Calculated properties

| Formula | Symmetry | System | Method | Remark | Result | experimental value |
|---|---|---|---|---|---|---|
| rhombohedral perovskite AlBiO3 | - | - | Boltzmann equation in r2SCAN | - | share of the lattice thermal conductivity that is tunnelling between modes at 300 K by the Boltzmann equation in r2SCAN 12.38 %; ratio of the best direction's lattice thermal conductivity to the worst's at 300 K by the Boltzmann equation in r2SCAN 1.05; lattice thermal conductivity in its worst direction at 300 K by the Boltzmann equation in r2SCAN 4.59 W/(m K); mean width of the phonons, as a share of their frequency, at 300 K by the Boltzmann equation in r2SCAN 3.69 %; mean lattice thermal conductivity in r2SCAN at 300 K 4.66 W/(m K) | - |
| BaCoOS | Cmcm | - | r2SCAN meta-GGA | - | bulk over shear modulus 1.80; longitudinal sound speed 4.72 km/s; transverse sound speed 2.67 km/s; mean sound speed 2.96 km/s; Debye temperature 330 K; minimum lattice thermal conductivity 0.78 W/(m K) | - |
| MgBa3Sb2O9 | #164 | - | r2SCAN meta-GGA | - | elastic constant (C11) 265 GPa; elastic constant (C12) 74.1 GPa; elastic constant (C13) 63.7 GPa; elastic constant (C33) 280 GPa; elastic constant (C44) 80.4 GPa; elastic constant (C14) 16.3 GPa | - |
| (10-17)-oriented CrNiO3 surface | #148 | - | r2SCAN meta-GGA | - | surface energy 1.21 J/m2 | - |
| tetragonal CsAuCl3(001)/tetragonal Cu2ZnSnS4(001) interface | - | - | r2SCAN+rVV10 with HSE06 band edges | - | valence offset (film less substrate) 0.0466 eV; conduction offset (film less substrate) -0.444 eV | - |
| Rh2NiTe4 | #12 | - | r2SCAN meta-GGA | - | resistivity times mean free path along worst axis 46.3 ×10⁻¹⁶ Ω m² | - |
| TlSiP | #160 | - | DFT (PBEsol) | without LO-TO splitting | top optical phonon 457 cm-1 | - |
| antiperovskite Ca3SnO | Pm-3m | at 2 GPa | DFT-LDA | - | volume 20.2 Å³/atom | Ca3SnO (Pm-3m) at ambient pressure: volume = 22.59 Å³/atom (diffraction) |
| Sn5Al2Ca5 | #12 | - | r2SCAN meta-GGA | - | nearest neighbours (Al–Sn) 2.73 Å; nearest neighbours (Ca–Al) 3.12 Å; nearest neighbours (Sn–Sn) 3.15 Å; nearest neighbours (Ca–Sn) 3.22 Å | - |
| AgHgSeCl | Pbam | - | r2SCAN+rVV10 | - | mean Bader charge (Ag) 0.44 e; mean Bader charge (Hg) 0.54 e; mean Bader charge (Se) -0.33 e; mean Bader charge (Cl) -0.65 e | - |
| ScY3 | #25 | - | r2SCAN meta-GGA | - | wavelength (dip in reflectance) 720 nm; reflectance (dip in reflectance) 51 % | - |
| Zn3W4Sc2C3 | #15 | - | r2SCAN meta-GGA | - | electrons per atom (filled shells, C 2p) 3.3; band centre from the Fermi level (filled shells, C 2p) -5.31 eV | - |
| cubic Co(111)/GaSe(0001) (P-6m2) interface | - | - | r2SCAN+rVV10 | - | shortest distance across 2.37 Å; interface dipole 1.08 eV | - |
| Al4Ni2LuCa | #38 | - | r2SCAN meta-GGA | - | reflectance (450 nm) 54 %; reflectance (550 nm) 51 %; reflectance (633 nm) 51 %; reflectance (650 nm) 52 % | - |
| Rb3K3TeS2Se3 | R3 | -1.5% uniaxial strain along [1-100] | DFT (PBEsol) | - | lowest optical phonon at the zone centre (negative if imaginary) 30.33 cm⁻¹ | - |
| Mo5W2Ta | #139 | - | r2SCAN meta-GGA | - | mean Bader charge (Ta) 0.72 e; mean Bader charge (W) -0.18 e; mean Bader charge (Mo) -0.07 e | - |
| GaVTiC | #187 | - | r2SCAN meta-GGA | - | field gradient Vzz (Ti) 2.13 ×10²¹ V/m²; field gradient's asymmetry (Ti) 0.00; quadrupole coupling size (Ti) 12.8 MHz; highest NQR line (Ti) 2.73 MHz; field gradient Vzz (V) 0.10 ×10²¹ V/m²; field gradient's asymmetry (V) 0.00 | - |
| sinoite (Si2ON2) | - | B(Si) | HSE06 hybrid DFT | further charges may be stable | zero phonon line (electron capture at charge 0) 5.53 eV; relaxation energy (electron capture at charge 0) 1.04 eV; mean phonon energy (electron capture at charge 0) 103 meV; lower bound on the Huang Rhys factor (electron capture at charge 0) 10.1; classical barrier to nonradiative capture (electron capture at charge 0) 4.84 eV; emission peak if radiative (electron capture at charge 0) 4.49 eV | - |
| CaCuGa2Al | I-4m2 | - | r2SCAN meta-GGA | - | volume 18.3 Å³/atom | - |
| Al3Ga2In2N7 | #160 | - | MACE-MPA-0 (machine-learned potential) | - | elastic constant C44 67.16 GPa; Poisson's ratio (Hill average) 0.277; Vickers hardness (empirical estimate) 12.63 GPa | - |
| C22H30CuN4O14S2 | P-1 | - | r2SCAN+rVV10 | - | site moments (Cu) 0.64 μB | - |
| FeB-type PtY | #62 | - | r2SCAN meta-GGA | - | wavelength (dip in reflectance) 560 nm; reflectance (dip in reflectance) 42 % | - |
| InIrBa2 | #8 | - | r2SCAN+rVV10 | - | resistivity times mean free path along worst axis 38.4 ×10⁻¹⁶ Ω m²; spin polarisation of current -4 % | - |
| TiTa6Nb2 | P-3m1 | - | r2SCAN meta-GGA | - | states at Fermi level with spin-orbit coupling 1.27 per eV per atom; cohesive energy with spin-orbit coupling 6.92 eV/atom | - |
| Na2Pa2Te5 | Cmce | - | r2SCAN+rVV10 | - | energy of formation -1.09 eV/atom | - |
| Al4Mo2Y | #139 | - | DFT (PBEsol) | - | lowest optical phonon at the zone centre (negative if imaginary) 124.0 cm⁻¹; resistivity from phonons at 300 K (in the basal plane) 21.17 μΩ cm; resistivity from phonons at 300 K (along c) 31.76 μΩ cm; electron-phonon coupling constant λ 0.274; electrons' mean free path at 300 K 7.477 nm | - |
| YSbSe3 | #11 | 300 K | r2SCAN+rVV10 | - | cubic forces at classical thermal displacements percent of harmonic 19; four phonon percent of heat carrying phonons scattering 5; tunnelling percent of conductivity 4 | - |
| AuPdYCa | #38 | - | r2SCAN meta-GGA | - | mean Bader basin volume (Ca) 13.8 Å³; mean Bader basin volume (Y) 17.1 Å³; mean Bader basin volume (Pd) 30.4 Å³; mean Bader basin volume (Au) 32.7 Å³ | - |
| InScS3 | #36 | - | HSE06+D3(BJ) | - | computed smallest direct gap 2.745 eV | - |
| CaP2O4H4 | #15 | - | r2SCAN+D3(BJ) | - | computed widest gap near the Fermi level 6.096 eV; computed gap between filled and empty levels 6.096 eV | - |
| C15H24Cl2FeN24O8 | #146 | - | r2SCAN+rVV10 | - | mean electron mass 11.00 m_e | - |
| SnAg2Rb2Cl6 | #12 | - | HSE06 hybrid DFT | - | computed least direct gap 3.13 eV; computed band gap with spin-orbit coupling 3.10 eV; computed least direct gap with spin-orbit coupling 3.10 eV | - |